DFT results

| Compound | Symmetry | Case | experiment | Theory | Remark | Volume [Å^3/atom] |
|---|---|---|---|---|---|---|
| Na3MoN3 | Cc | - | - | DFT-r2SCAN | - | 15 |
| AuLa2 | Pnma | - | - | DFT-r2SCAN | - | 31 |
| Hf4Se5S3 | Pm | Pm chemical order, 46% hetero-pairs | - | r2SCAN+D3(BJ) | - | 25 |
| Cu8PtNi | P4/m | +1.6% biaxial strain parallel to (001) | - | DFT-PBEsol | - | 12 |
| Zn2Ag3Mg4 | C2/m | - | - | DFT-r2SCAN | - | 18 |
| LaPtTe | C2/m | - | - | r2SCAN+rVV10 | - | 28 |
| Y2W | I4/mmm | at 4 GPa | - | DFT-PBEsol | doubtful: it relaxed to a cell whose proportions differ from the given one's by over 8% | 24 |
| Nb2CuO6 | P-1 | - | Nb2CuO6 (Pbcn): volume = 11.26 Å³/atom (diffraction) | DFT-r2SCAN | not the ground state | 12 |
| Rb2TeSeS4 | P1 | - | - | DFT-PBEsol | - | 30 |
| Ni5CuS8 | F-43m | - | - | DFT-r2SCAN | - | 15 |
| NiCu2PSe4 | P1 | - | - | DFT-r2SCAN | - | 20 |